Formula  Space group  Case  Theory  Remark  Result  measured
ScIn₅  Cmmm, No. 65  -  r2SCAN  -  R at λ = 450 nm 75 %; R at λ = 550 nm 74 %; R at λ = 633 nm 76 %; R at λ = 650 nm 76 %  -
NiCu4Sn  F-43m  -  HSEsol  -  cell volume per atom 12.9 Å³/atom  -
CsKZn₂Sb₂  P3̄m1, No. 164  -  r²SCAN with spin–orbit coupling  -  valence-band spin splitting 0.00 meV; linear spin-splitting coefficient for holes 0.00 eV Å; CB spin splitting 0.00 meV; conduction-band spin-splitting constant α 0.00 eV Å  -
Tl3AtF2  P21/m  -  r²SCAN+rVV10  -  cell volume per atom 27.7 Å³/atom  -
Y₄BiTe₂S  Imma, No. 74  -  WC  doubtful: it includes the strain energy of another functional's geometry  heat of formation -1.40 eV/atom  -
Cu₆MoO₈  Pm3̄, No. 200  -  HSE06  -  theoretical E_g^dir 2.76 eV  -
C₆H₁₈AlCl₃N₂  Pnma, No. 62  uniaxial strain ∥ [100]: +1%  HSE06+D3  -  a-axis lattice constant 9.531 Å; unit-cell parameter b 9.844 Å; c-axis length 12.79 Å; density ρ 1.392 g/cm3; average distance from each atom to its closest neighbor 1.259 Å; shortest bond length from Al to its first coordination sphere 2.165 Å  C6H18AlCl3N2 (Pnma): a = 9.645, b = 9.994, c = 12.918 Å (203 K, diffraction, on the paper's own axes)
Zr2CrTi2Mn  Cmcm  -  r2SCAN  doubtful: it includes the strain energy of another functional's geometry  heat of formation 0.10 eV/atom  -